Calculated properties

formula  symmetry  system  observed  functional  remark  ΔHf [eV atom⁻¹]
rhombohedral copper tin antimonide CuSn2Sb  R3m, #160  -  -  hybrid DFT (HSE06)  -  0.14
ScTaO4  Cmmm  -  -  DFT-PBEsol  -  -3.21
orthorhombic W3Ru intermetallic  Immm, #71  -  -  PET-MAD-S 1.6 (machine-learned potential)  -  0.10
L12 CoNi3  -  -  -  SevenNet-0 (machine-learned potential)  -  0.04
monoclinic InSb2Se4Cl  C2/m, #12  -  -  r2SCAN+rVV10  -  -0.54
CuBe2GaSe4  I-42m  -  -  DFT (r2SCAN)  -  -0.73
Cs4KCuO2Se  P4/mmm  -  -  DFT-PBEsol  -  -1.07
Hf2Ni5N  Pm  -  -  DFT (r2SCAN)  -  -0.65
cubic Co2VGa intermetallic  Fm-3m, #225  -  formation enthalpy = -113.6 kJ/mol (powder, 298 K, high-temperature direct synthesis calorimetry)  BEEF-vdW, with its ensemble's spread  -  -0.27
Pb3Mg3Se5Te  P3m1  -  -  DFT-PBEsol  -  -0.67
orthorhombic Ba2SrAu intermetallic  Cmcm, #63  -  -  DFT (r2SCAN)  -  -0.42
rhombohedral manganese aluminum tin oxide MnAl2SnO6  R3, #146  -  -  DFT (LDA)  doubtful: it includes the strain energy of another functional's geometry  -2.50
CaAg4P2  R-3m  -  -  DFT (LDA)  doubtful: it includes the strain energy of another functional's geometry  -0.27
rhombohedral KSn2As3O12  R-3c, #167  -  -  DFT (r2SCAN)  -  -1.61
monoclinic zinc molybdenum oxide  C2/c, #15  -  ZnMoO4 (P-1): formation enthalpy = -1139.7 kJ/mol  DFT (LDA)  doubtful: it includes the strain energy of another functional's geometry  -2.22
cubic europium hexaboride  Pm-3m, #221  -  -  LAK  -  -0.51
tetragonal PbYO2Cl  I4mm, #107  -  -  hybrid DFT (HSE06)  -  -2.41
In31TiTe16S32  P1  -  -  r2SCAN+rVV10  -  -0.63
C2H6N4NaO4P  C2/c  -  -  r2SCAN+rVV10  -  -0.98
LiNbO3-type gallium iron oxide  R3c, #161  -  -  r2SCAN+U  -  -1.91
orthorhombic TiYNO2  I2_12_12_1, #24  -  -  MS2  doubtful: it includes the strain energy of another functional's geometry  -2.79
hexagonal tantalum diboride  -  -  formation enthalpy = -50.2 kcal/mol  PBE+D3  -  -0.72
Cs3Np3ZrSe8  R-3m  -  -  r2SCAN+rVV10  -  -1.76
orthorhombic GaIn5As4Sb2  Pmm2, #25  -  -  DFT-PBEsol  -  -0.14
A15 Zr3Au  Pm-3n  -  -  DFT-PBEsol  -  -0.39
LaAu4Al3  P4/mmm  -  -  hybrid DFT (HSE06)  -  -0.57
monoclinic KCsC8N6  Cm, #8  -  -  DFT (LDA)  doubtful: it includes the strain energy of another functional's geometry  0.11
Hf2ZrNbS8  P3m1  -  -  rev-vdW-DF2  -  -1.56
orthorhombic PdNiTl2Cs2Se4  Pmm2, #25  1 + 1 superlattice  -  r2SCAN-L  doubtful: it includes the strain energy of another functional's geometry  -0.67
rhombohedral GeSbSe3  R-3, #148  -  -  MACE-MPA-0+D3(BJ) (machine-learned potential)  -  -0.26
P3-type VNaS2  -  -  -  DFT (r2SCAN)  -  -1.31
orthorhombic Y6Zn3Al2Ga intermetallic  Immm, #71  -  -  SevenNet-l3i5 (machine-learned potential)  -  -0.45